Simulation summary

[r2SCAN] Y5AsSe4 in Immm: luminous transmittance of a 10 nm thick film = 83 %, width of the hyperbolic region = 0.00 eV, interband ε2 averaged over 800–2500 nm = 1.6
[r2SCAN] YZr2Ti2 in P4/mbm: maximum spin moment within an atomic sphere = 0.46 μB, mean spin splitting ⟨ΔEs⟩ of the filled bands (topmost 1 eV) = 0.029 eV, mean spin splitting ⟨ΔEs⟩ of the empty bands (lowest 1 eV) = 0.031 eV, maximum spin polarisation of the current = 8 %
[r²SCAN+rVV10] Sr5Sb2OS in P4/mmm (remark: has imaginary modes): most negative phonon frequency = -56 cm-1, ω_max = 443 cm-1, frequency of the uppermost LO branch as q → 0 = 377 cm-1
[r²SCAN+SOC] K2SnAs2S6 in P-3, electrons: highest power factor normalised by the relaxation time at 300 K = 3.3 ×10¹⁰ W/(m K² s), highest power factor normalised by the relaxation time at 600 K = 9.1 ×10¹⁰ W/(m K² s), highest power factor normalised by the relaxation time at 900 K = 15 ×10¹⁰ W/(m K² s)
[GW (G0W0@r²SCAN)] paratellurite (TeO2): theoretical minimum direct energy gap = 4.66 eV, Z(VBM) = 0.77, Z(CBM) = 0.81, theoretical SOC-corrected band gap = 4.50 eV, theoretical SOC-corrected minimum direct gap = 4.57 eV [measured: smallest direct gap = 3.79 eV (alpha-TeO2 (paratellurite), powder, diffuse reflectance spectroscopy), optical gap = 3.75 eV (α)]
[r²SCAN+rVV10] TlTmS2 in R-3m, (10-110) surface, outermost layer S, subsurface TlTm (remark: 4f levels left out): theoretical surface band gap = 1.53 eV
[r2SCAN] Ba2(CN2)F2 in P-3m1: occupation n_5p per Ba atom = 5.9, barium 5p band centre (filled states only, valence band top at zero) = -11.16 eV, occupation n_2p per C atom = 2.0, carbon 2p band centre (filled states only, valence band top at zero) = -4.03 eV, occupation n_2p per N atom = 4.2, nitrogen 2p band centre (filled states only, valence band top at zero) = -2.28 eV
[r2SCAN] Cu2CdSnSSe3 in Cm: wavenumber of the lowest-lying optical phonon at the Brillouin zone centre (negative if imaginary) = 50.34 cm-1
[r2SCAN] NbFe4Si2 in P42/mnm, (301) surface: E_surf = 2.1 J/m^2
[r²SCAN+rVV10] La4GeI5 in C2/m, (001) surface: E_surf = 0.3 J/m^2
[r2SCAN] Pd2MnSn in Fm-3m: volume dependence of the magnetic moment, ∂ln m/∂ln V = 0.28, hydrostatic bulk modulus = 141 GPa
[r²SCAN+rVV10] C14H10FNO2 in P-1: average QTAIM atomic volume of C = 9.8 Å3, average QTAIM atomic volume of H = 5.9 Å3, average QTAIM atomic volume of O = 15.9 Å3, average QTAIM atomic volume of N = 13.1 Å3, average QTAIM atomic volume of F = 14.1 Å3
[r²SCAN+rVV10] Fr3BAsP in Cc: energy above hull (E_hull) = 0.0 meV per atom, mass per unit volume = 5.56 g/cm3, formation enthalpy with spin-orbit coupling = -0.508 eV per atom
[r²SCAN shifted to the HSE06 gap] SmZnAsO in P4/nmm (remark: 4f levels left out): theoretical offset of the absorption onset above the band gap = 1.01 eV, direct-transition absorption onset at α = 10 × 10⁴ cm⁻¹ = 3.23 eV, direct-transition absorption coefficient α(589 nm) = 0.063 per μm, theoretical maximum power conversion efficiency of a 0.5 μm thick solar cell from direct absorption = 5.3 %
[r2SCAN] Ca2CuAu7 in P-4m2: average Ca Bader charge = 1.48 e, average Cu Bader charge = 0.31 e, average Au Bader charge = -0.47 e
[r2SCAN] Ti4TaIr5 in P4/mmm: g(EF) = 0.75 per eV per atom
[SOGGA11] NiSiP in F-43m (remark: without LO-TO splitting): top zone-centre optical mode = 234 cm-1
[r2SCAN] BaZr2S4 in Cmcm: resistivity–mean free path product along the worst axis = 122 ×10⁻¹⁶ Ω m²
[r²SCAN+rVV10] C13H15NO4Zn in P-1: absolute value of eQV_zz/h at the zinc nucleus = 14.8 MHz, highest-frequency Zn NQR line = 4.07 MHz
[r2SCAN] In3(PO4)2 in I-43d, (110) surface, outermost layer a half layer of O, subsurface O (out of PO3), a half layer of In2P2O4, PO2 (out of PO3), a half layer of O and In4O2: E_surf = 0.8 J/m^2
[PBEsol] Mg4Si3GeN8 in P1: wavenumber of the lowest-lying optical phonon at the Brillouin zone centre (negative if imaginary) = 188.0 cm-1, average high-frequency dielectric constant = 4.567, long-wavelength refractive index n∞ averaged over polarisation directions = 2.137
[r²SCAN+rVV10 shifted to the HSE06 gap] C8H16Au2N8Zn in C2/m: static refractive index n(0) = 1.86, high-frequency dielectric constant ε∞ = 3.46, n(589 nm) = 1.99, zero-frequency electronic birefringence Δn(0) = 0.184, Δn(589 nm) = 0.430, direct-transition absorption onset at α = 1 × 10⁴ cm⁻¹ = 2.71 eV
[r²SCAN+rVV10] Na2PdCl6 in R-3: effective mass of electrons = 2.10 m_0
[r2SCAN] RbBS3 in P21/c, temp. 600 K: wavenumber below which modes carry 50% of the heat in a polycrystal with 100 nm grains = 64 cm-1, wavenumber below which modes carry 90% of the heat in a polycrystal with 100 nm grains = 269 cm-1